Calculated properties

Formula	Symmetry	Case	Method	Remark	Result	expt.
Rh2CuGe	P4/mmm	-	r²SCAN	-	volume-specific absorption cross-section σ_abs/V of a small sphere in H₂O (400–700 nm) 13 μm²/μm³; volume-specific absorption cross-section σ_abs/V of a small sphere in H₂O (700–1350 nm) 4.7 μm²/μm³	-
Mo₂Ir₃B₅ (0 1 0)	Imm2	half a layer of IrB termination above Ir	r²SCAN	-	surface relaxation Δz of the outer Ir atoms (relative to the slab center, outward positive) -0.14 Å; surface relaxation Δz of the outer B atoms (relative to the slab center, outward positive) -0.33 Å	-
LaMg₄Rh (0 0 1)	Pmma	Rh termination above 2 Mg	r²SCAN	-	E_vac − EF 3.66 eV	-
Nb₂Rh₂AlSb	I-42d	with the lattice vectors of Nb₂Rh₂InSb	PBEsol	-	bulk modulus 143 GPa	-
Ni₅IrSe₁₂	C2/m	-	r2SCAN+rVV10	-	Ni 3d PDOS at EF (states/eV/Ni atom) 0.14; Ir 5d PDOS at EF (states/eV/Ir atom) 0.20; Se 4p PDOS at EF (states/eV/Se atom) 0.23	-
gallium mononitride	-	nearest-neighbor Hᵢ–Si_Ga pair	HSE06	-	total magnetic moment in charge state +2 0 μB; total magnetic moment in charge state 0 0 μB	-
SrAu₂F₈	I422	-	r²SCAN	-	dominant Raman mode frequency 579 cm^-1; strongest Raman peak area as % of total spectral area 41; differential Raman cross section per unit volume of the strongest line 150 ×10⁻⁹ per cm per sr; total Raman efficiency S_tot 360 ×10⁻⁹ per cm per sr; Tr(ε∞)/3 2.41	-
Cr₂(PO₄)Br	P2₁/c	-	HSE06	-	computed minimum direct energy gap 3.58 eV	-
Sc₃PtAl₃Si₂	P-62m	-	r²SCAN	-	unscreened free-carrier plasma energy ħω_p 3.26 eV; minimum Drude plasma frequency over polarization directions 2.75 eV; lowest plasmon excitation energy 16.17 eV; total solar absorptance of an opaque surface 49 %; T_vis of a 10 nm film 19 %; hyperbolic bandwidth 0.00 eV	-
Ti3TaCN	Amm2	-	HSE06	doubtful: it includes the strain energy of another functional's geometry	ΔEf -1.07 eV/atom	-
Zr2Ga	I4/mcm	(100) surface, ending in Zr over Ga	r²SCAN	-	surface energy 2.15 J/m2	-
Cu₈Zn₂Ga	Immm	-	r²SCAN	-	unscreened free-carrier plasma energy ħω_p 7.76 eV; minimum Drude plasma frequency over polarization directions 7.35 eV; lowest plasmon excitation energy 11.51 eV; Q_LSP (−ε′/ε″) at 633 nm 3.0; total solar absorptance of an opaque surface 18 %; T_vis of a 10 nm film 46 %	-
Sc₃InN₄	Pm-3m	-3% strain along the [111] axis, no transverse cell relaxation	mTASK	-	computed energy band gap 1.22 eV	-
AgCu₂GaTe₄	I-42m	-	r2SCAN+rVV10	-	average volume per atom 27.1 A^3/atom	-
Al₂Si₂O₇ (0 1 0)	P2₁/c	t_film = 14.0 Å	LAK	-	surface ionisation energy 8.25 eV	-
LaY2P3	P21/m	-	r2SCAN+rVV10	-	net magnetization 0.00 μ_B/atom	-
BaRh₃Si₂	Imma	-	r²SCAN	-	average Ba Bader charge 1.22 e; average Rh Bader charge -0.76 e; average Si Bader charge 0.53 e	-
germanium(IV) oxide	I-4m2	-	r²SCAN	-	lowest optical-branch frequency at the BZ center (negative for an imaginary mode) 14.64 cm^-1; orientationally averaged electronic relative permittivity εr,∞ 2.498; orientationally averaged refractive index in the long-wavelength limit 1.580; birefringence Δn (ne − no) -0.003	GeO2 (P42/mnm): electronic permittivity 4.4 (along c); GeO2 (hexagonal, P3121): refractive index 1.71, size of the birefringence 0.04
CuCdGaS₃	Cm	N_S defect, Wyckoff position 2a (0.15, 0, 0.87)	r2SCAN with HSE06 band edges	further charges may be stable	ε(1-/0) − Ev 0.17 eV; Ec − ε(1-/0) 1.25 eV	-
PdAgAu	C2	-	r²SCAN	-	volume-specific absorption cross-section σ_abs/V of a small sphere in H₂O (400–700 nm) 21 μm²/μm³; volume-specific absorption cross-section σ_abs/V of a small sphere in H₂O (700–1350 nm) 5.8 μm²/μm³	-
HfZrTiS₆	P3m1	+1.5% strain along the [11-20] axis, no transverse cell relaxation	rVV10	doubtful: the cells may differ in a second way, such as a distortion that only some of them made, so their differences needn't come from the stated change	mean NN distance 2.516 Å; smallest first-neighbour distance of titanium 2.407 Å; maximum first-shell bond length around titanium 2.569 Å	-
V4Mo2C3As3	C2/c	-	r²SCAN	-	EFG tensor eigenvalue Vzz for Mo 2.41 ×10²¹ V/m²; Mo-site field-gradient asymmetry parameter 0.36; magnitude of CQ(Mo) 1.28 MHz; max. NQR freq. (Mo) 0.376 MHz	-
Rb₃NaIrO₆	R-3c	-	r²SCAN	-	E_coh (SOC) 3.72 eV/atom	-
V₄Ga₃	I4/mmm	-	r²SCAN	-	C11 160 GPa; C12 94.8 GPa; C13 66.0 GPa; C33 255 GPa; C44 84.4 GPa; C66 91.5 GPa	-
Rb₂TeSe₂	Cmc2₁	-	r2SCAN+rVV10 and r2SCAN	-	max. longitudinal piezo coefficient e 0.71 C/m²; largest longitudinal piezoelectric charge coefficient 20.4 pC/N; largest shear piezoelectric strain coefficient 33.0 pC/N; magnitude of the piezoelectric charge constant under hydrostatic pressure 21.8 pC/N; highest longitudinal piezoelectric coefficient g 170 mV m/N; largest squared thickness coupling factor 11.6 %	-
InSnSe	P-3m1	temp. 600 K	r2SCAN+rVV10	-	median vg (heat carriers, lowest-κ direction) 1.1 km/s; median heat-carrier lifetime in the least thermally conductive direction 58 ps	-
NiIrSn₂	P-3m1	-	r²SCAN	-	Sn 5p orbital occupancy per atom 2.6; occupied Sn 5p band center relative to the Fermi level -3.54 eV	-
amorphous Al0.9Ca0.1O1.45 on 4H-SiC	-	-	r2SCAN with hybrid band edges	a learned potential made the glass	valence-band offset ΔEv (barrier for holes) 3.159 eV	-
ZnSiAs₂(100)/CuCl(100) interface, fit 2	-	-	r2SCAN+rVV10	this method missed its lab check	valence band step from CuCl to ZnSiAs₂ -0.05 eV; conduction band step from CuCl to ZnSiAs₂ 0.39 eV	-
NbSe2	P63/mmc	-	r2SCAN+rVV10	-	average volume per atom 22.0 A^3/atom	NbSe2 (P-6m2): volume 22.24 Å³/atom (diffraction)
HfVSe₄	C2/m	-	r2SCAN+rVV10	-	V magnetic moment 1.39 μB	-
sodium triniobate	Ibam	-	r²SCAN	-	phonon cutoff frequency 878 cm^-1; arithmetic mean of the phonon frequencies 375 cm^-1; equivalent Debye temperature for the first phonon frequency moment 720 K; largest phonon band gap 0 cm^-1; energy of zero-point lattice vibrations 69.8 meV atom⁻¹; isochoric specific heat capacity (298 K) 0.522 kJ/(kg K)	-